AlAgF6 [R-3]; PBEsol; cell volume per atom 12.0 Å³/atom
La2Te3 [Pnma]; r2SCAN+rVV10; cell volume per atom 34.2 Å³/atom
Bi12O24PtRuY2 [P-1]; r2SCAN; cell volume per atom 16.8 Å³/atom
H3SeTl [P2_1/c]; r2SCAN+rVV10; cell volume per atom 18.1 Å³/atom
MgSc2ZrO [P4/mmm]; mBEEF; cell volume per atom 18.1 Å³/atom
GaLiS2 [I-42d]; rSCAN; cell volume per atom 20.1 Å³/atom [experiment: GaLiS2 (Pna21): volume 19.90 Å³/atom (diffraction)]
Ag2F8MnPb [P2/m]; r2SCAN+U; cell volume per atom 14.6 Å³/atom
Al2AsP [P-4m2], +1.2% axial strain in the [001] direction; PBEsol; cell volume per atom 21.7 Å³/atom
CaAgTl [P-6m2]; r2SCAN; cell volume per atom 25.1 Å³/atom
C7Sb2Zr8 [P-3m1]; r2SCAN; cell volume per atom 15.7 Å³/atom
Mn4Nb2Si5 [Ibam]; r2SCAN; cell volume per atom 13.2 Å³/atom
AlB4N5 [I-4], at a pressure of 4 GPa; GFN1-xTB (tight binding); cell volume per atom 6.8 Å³/atom
Cd5Se4Te2Zn [Cm]; PET-MAD-S 1.6+D3(BJ) (machine-learned potential); cell volume per atom 29.3 Å³/atom
O7Pr3Ta [Cmcm]; r2SCAN; cell volume per atom 14.7 Å³/atom
UPtGa [P-62m]; PBEsol; cell volume per atom 18.7 Å³/atom
F8In2KW [C2/m]; r2SCAN+U; cell volume per atom 17.4 Å³/atom
PdNi2 [P-3m1], +1.5% biaxial strain in the (0001) plane; PET-OMat-S (machine-learned potential); cell volume per atom 12.7 Å³/atom
FeO8V3 [P1]; r2SCAN+U; cell volume per atom 10.1 Å³/atom
C2O6Ti [I-42d]; r2SCAN+rVV10; cell volume per atom 11.9 Å³/atom
B4Co6YZr [Pmmm]; r2SCAN; cell volume per atom 10.5 Å³/atom
La10Sb3Si3 [P-62m]; r2SCAN; cell volume per atom 31.8 Å³/atom
Bi3K3PuS8 [R-3m]; r2SCAN+rVV10; cell volume per atom 28.3 Å³/atom
monoclinic P4Ru; r2SCAN; cell volume per atom 15.5 Å³/atom [experiment: P4Ru (P-1): volume 15.44 Å³/atom (diffraction)]
Au2BaCa3 [C2/m]; r2SCAN; cell volume per atom 33.9 Å³/atom
LaNi5In [P63/mmc]; r2SCAN; cell volume per atom 14.8 Å³/atom
CNSn2Zr4 [P-3m1]; r2SCAN+SOC; cell volume per atom 17.7 Å³/atom
Pb3S2Se2Sn [Cmmm], at a pressure of 2 GPa; optPBE-vdW; cell volume per atom 27.4 Å³/atom
Cr5Ni [Cmmm]; PET-OMat-S (machine-learned potential); cell volume per atom 11.5 Å³/atom
In6Si5 [R-3c]; HSE06; cell volume per atom 23.8 Å³/atom
Ag2MgSnS4 [P-42m]; r2SCAN; cell volume per atom 23.9 Å³/atom
PdTe [P6_3mc]; HSE06 (remark: doubtful: it relaxed to a cell whose proportions differ from the given one's by over 8%); cell volume per atom 25.0 Å³/atom [experiment: PdTe (P63/mmc): volume 21.17 Å³/atom (diffraction)]
Mo4Nb [P-1]; PET-MAD-S 1.6 (machine-learned potential); cell volume per atom 16.2 Å³/atom